First-principles data

According to DFT-PBEsol, α-quartz GeO2 in P3221 has a lowest zone-center optical phonon frequency (negative if imaginary) of 118.5 1/cm, a lattice thermal conductivity at 300 K, averaged over x, y and z of 6.108 W/m-K, a 300 K lattice thermal conductivity (LTC) transverse to the c axis of 4.337 W/m-K, a lattice contribution to the c-axis thermal conductivity at 300 K of 9.649 W/m-K and an isotropic average of the lattice thermal conductivity tensor at 300 K in the absence of isotopic disorder of 6.173 W/m-K. When GeO2 (P42/mnm) is measured, the thermal conductivity is 52.9 W/(m K) (film, 1100 nm, along c, 300 K, time-domain thermoreflectance). At the WC level, BaTiF6 in R-3m shows a calculated electronic band gap of 4.5 eV.